Computed values

a learned potential, harmonic, on a structure that the potential relaxed and DFT didn't gives Tc3Nb3Na2Te6 (space group P-6, hexagonal) (element: Na) a ratio of the lowest phonon gap's upper edge to its lower (1 if there is no gap) by a learned potential of 1.05, a zero-point energy by a learned potential of 27.8 meV per atom, a vibrational entropy at 298 K by a learned potential of 517 J/(mol K), a mean frequency of Na's vibrations by a learned potential of 104 cm⁻¹ and a root-mean-square displacement of Na along one axis at 298 K by a learned potential of 0.186 Å. a learned potential, harmonic, on a structure that the potential relaxed and DFT didn't predicts that CrGdH9 (space group P-6m2, hexagonal) (element: H) has a ratio of the lowest phonon gap's upper edge to its lower (1 if there is no gap) by a learned potential of 1.2, a zero-point energy by a learned potential of 178.3 meV per atom, a vibrational entropy at 298 K by a learned potential of 103 J/(mol K) and a mean frequency of H's vibrations by a learned potential of 1125 cm⁻¹. PBEsol, harmonic gives ordered W0.25Mo1.75N3 (space group Cm, monoclinic) a ratio of the lowest phonon gap's upper edge to its lower (1 if there is no gap) by PBEsol of 1.29, a zero-point energy by PBEsol of 89.7 meV per atom and a vibrational entropy at 298 K by PBEsol of 62.5 J/(mol K). PET-OMAD-S (machine-learned potential) gives GaYN2 (space group P3m1, trigonal) a lowest optical phonon at the zone centre (negative if imaginary) of 117.7 cm⁻¹, a mean linear thermal expansion coefficient at 300 K of 4.220 10⁻⁶/K, a thermal expansion coefficient across the c axis at 300 K of -0.166 10⁻⁶/K, a thermal expansion coefficient along the c axis at 300 K of 12.99 10⁻⁶/K, a mean Grüneisen parameter at 300 K of 0.738 and a heat capacity at constant pressure at 300 K of 78.76 J/(mol K). Measurements on Li2Se (Fm-3m) find a heat capacity of 71.47 J/(mol K) (298.15 K) and a standard entropy of 71.13 J/(mol K) (298.15 K). PET-OMAD-S (machine-learned potential) predicts that antifluorite Li2Se (space group Fm-3m, cubic) has a lowest optical phonon at the zone centre (negative if imaginary) of 280.1 cm⁻¹, a mean linear thermal expansion coefficient at 300 K of 25.56 10⁻⁶/K, a mean Grüneisen parameter at 300 K of 1.262, a heat capacity at constant pressure at 300 K of 67.38 J/(mol K) and an entropy at 298.15 K of 76.95 J/(mol K). When C (Fd-3m) is measured, the linear thermal expansion coefficient is 1 10⁻⁶/K (diamond, 298 K), the Grüneisen parameter is 1.1 (diamond, derived from expansion, compressibility and heat capacity), the heat capacity is 6.13 J/(mol K) (diamond, 300 K, type IIb) and the standard entropy is 2.4 J/(mol K) (diamond, 298 K). DFT-PBE gives cubic diamond (C) a mean linear thermal expansion coefficient at 300 K of 1.099 10⁻⁶/K, a mean Grüneisen parameter at 300 K of 0.768, a heat capacity at constant pressure at 300 K of 6.383 J/(mol K) and an entropy at 298.15 K of 2.423 J/(mol K). PET-OMAD-S (machine-learned potential) predicts that PbAg3 (space group Pm-3m, cubic) has a mean linear thermal expansion coefficient at 300 K of 23.75 10⁻⁶/K, a mean Grüneisen parameter at 300 K of 2.599, a heat capacity at constant pressure at 300 K of 103.88 J/(mol K) and an entropy at 298.15 K of 201.88 J/(mol K). Measurements on CoLiO2 (R-3m) find a heat capacity of 71.56 J/(mol K) (298.15 K, adiabatic calorimetry). r²SCAN+U, quasi-harmonic to first order, at constant pressure, with the electrons' part, if any gives LT-CoLiO2 a heat capacity at constant pressure at 300 K by r2SCAN+U of 70.8 J/(mol K). PET-OMAD-S (machine-learned potential) predicts that β-Mg3As2 has an entropy at 298.15 K of 159.10 J/(mol K). PET-MAD, harmonic (on a structure that the potential relaxed and DFT didn't) predicts that Tl4CsF5 (space group P-1, triclinic) has a ratio of the lowest phonon gap's upper edge to its lower (1 if there is no gap) by a learned potential of 1, a zero-point energy by a learned potential of 20.0 meV per atom, a vibrational entropy at 298 K by a learned potential of 488 J/(mol K) and a harmonic heat capacity at 298 K by a learned potential of 242 J/(mol K). PET-OMAD, harmonic (on a structure that the potential relaxed and DFT didn't) gives CdZr (space group P4/mmm, tetragonal) a ratio of the lowest phonon gap's upper edge to its lower (1 if there is no gap) by a learned potential of 1, a zero-point energy by a learned potential of 22.0 meV per atom, a vibrational entropy at 298 K by a learned potential of 81.6 J/(mol K) and a harmonic heat capacity at 298 K by a learned potential of 48.4 J/(mol K). PET-OMAD, harmonic (on a structure that the potential relaxed and DFT didn't) predicts that PbHg3Mg4 (space group Im-3m, cubic) (element: Hg) has a ratio of the lowest phonon gap's upper edge to its lower (1 if there is no gap) by a learned potential of 1.6, a zero-point energy by a learned potential of 19.1 meV per atom, a vibrational entropy at 298 K by a learned potential of 391.2 J/(mol K), a harmonic heat capacity at 298 K by a learned potential of 194.4 J/(mol K), a mean frequency of Hg's vibrations by a learned potential of 46 cm⁻¹ and a root-mean-square displacement of Hg along one axis at 298 K by a learned potential of 0.175 Å. Measurements on Nb2Sr2O7 (Cmc21) find a heat capacity of 216.6 J/(mol K) (298.15 K). a learned potential, harmonic, at constant volume, on a structure that the potential relaxed and DFT didn't predicts that Nb2Sr2O7 (space group Ima2, orthorhombic) has a harmonic heat capacity at 298 K by a learned potential of 214 J/(mol K). PET-MAD, harmonic (on a structure that the potential relaxed and DFT didn't) predicts that PtRb2O (space group P4/mbm, tetragonal) has a ratio of the lowest phonon gap's upper edge to its lower (1 if there is no gap) by a learned potential of 2.51, a zero-point energy by a learned potential of 26.6 meV per atom, a vibrational entropy at 298 K by a learned potential of 179.6 J/(mol K) and a harmonic heat capacity at 298 K by a learned potential of 93.2 J/(mol K). a learned potential, quasi-harmonic to first order, at constant pressure, on a structure that the potential relaxed and DFT didn't predicts that Bi3NiZr5 (space group P63/mcm, hexagonal) has a heat capacity at constant pressure at 300 K by a learned potential of 219.6 J/(mol K). a learned potential, harmonic, at constant volume, on a structure that the potential relaxed and DFT didn't gives Ho2Ba3O6 (space group R-3c, rhombohedral) a harmonic heat capacity at 298 K by a learned potential of 241 J/(mol K). r²SCAN+U, harmonic, at constant volume gives LiNiO2 (space group P21/c) a harmonic heat capacity at 298 K by r2SCAN+U of 75.2 J/(mol K). DFT-PBEsol predicts that Hf4C3N (space group Pm-3m, cubic) has a mean linear thermal expansion coefficient at 300 K of 5.574 10⁻⁶/K, a mean Grüneisen parameter at 300 K of 1.686, a heat capacity at constant pressure at 300 K of 153.68 J/(mol K) and an entropy at 298.15 K of 160.24 J/(mol K). PET-OMAD-S (machine-learned potential) predicts that ordered Mg0.75Zn0.25Se (space group P-43m, cubic) has a mean linear thermal expansion coefficient at 300 K of 5.416 10⁻⁶/K, a mean Grüneisen parameter at 300 K of 0.523, a heat capacity at constant pressure at 300 K of 46.54 J/(mol K) and an entropy at 298.15 K of 69.62 J/(mol K). In experiments on KF (Fm-3m) at ambient pressure, the linear thermal expansion coefficient is 30 10⁻⁶/K, the Grüneisen parameter is 1.45 (298 K, thermal expansion), the heat capacity is 49.04 J/(mol K) (298 K) and the standard entropy is 66.57 J/(mol K) (298 K). PET-OMAD-S (machine-learned potential) gives B1 KF (pressure: 10 GPa) a mean linear thermal expansion coefficient at 300 K of 15.50 10⁻⁶/K, a mean Grüneisen parameter at 300 K of 1.488, a heat capacity at constant pressure at 300 K of 46.18 J/(mol K) and an entropy at 298.15 K of 55.40 J/(mol K). PBEsol, quasi-harmonic to first order, at constant pressure, with the electrons' part, if any gives Co4Zr5Sc3Si8 (space group Pm, monoclinic) a heat capacity at constant pressure at 300 K by PBEsol of 456 J/(mol K). PBEsol, harmonic predicts that Ba2YInSe5 (space group Cmc21) has a ratio of the lowest phonon gap's upper edge to its lower (1 if there is no gap) by PBEsol of 1.06, a zero-point energy by PBEsol of 21.8 meV per atom and a vibrational entropy at 298 K by PBEsol of 380.7 J/(mol K). a learned potential, harmonic, on a structure that the potential relaxed and DFT didn't predicts that Tb3CuGeO7 (space group P63) has a ratio of the lowest phonon gap's upper edge to its lower (1 if there is no gap) by a learned potential of 1.02, a zero-point energy by a learned potential of 60.1 meV per atom and a vibrational entropy at 298 K by a learned potential of 266 J/(mol K). As measured, NiSe (phase not stated) has a heat capacity of 53.4 J/(mol K) (298 K) and a standard entropy of 75.2 J/(mol K) (298 K). DFT-PBEsol predicts that sederholmite (NiSe) has a lowest optical phonon at the zone centre (negative if imaginary) of 101.7 cm⁻¹, a mean linear thermal expansion coefficient at 300 K of 14.16 10⁻⁶/K, a mean Grüneisen parameter at 300 K of 2.139, a heat capacity at constant pressure at 300 K of 49.96 J/(mol K) and an entropy at 298.15 K of 72.34 J/(mol K).